With r2SCAN with HSE06 band edges, we obtain for a Li dopant on a Zn site in Zn2OS (I-42d, no. 122) (remark: further charges may be stable) an unpaired electron count at charge 0 of 1 and an unpaired electron count at charge -1 of 0.00. Calculations on rammelsbergite (NiAs2) (Pnnm, no. 58) with r2SCAN yield an atomic volume of 16.3 A^3/atom. Experiment gives it a volume of 16.29 Å³/atom (diffraction). With r2SCAN, we obtain for ScRhF6 (R-3, no. 148) (calculated at 600 K) an a-axis κph within one 100 nm crystallite of 3.2 W/(m K), a phonon thermal conductivity in the b direction inside one 100 nm grain of 3.2 W/(m K) and an intragrain lattice thermal conductivity along c for a grain size of 100 nm of 4.4 W/(m K). With r2SCAN, we obtain for amorphous Zr54Ni46 (remark: a learned potential made the glass; not converged) a thermopower at 300 K of 0.6 μV K⁻¹.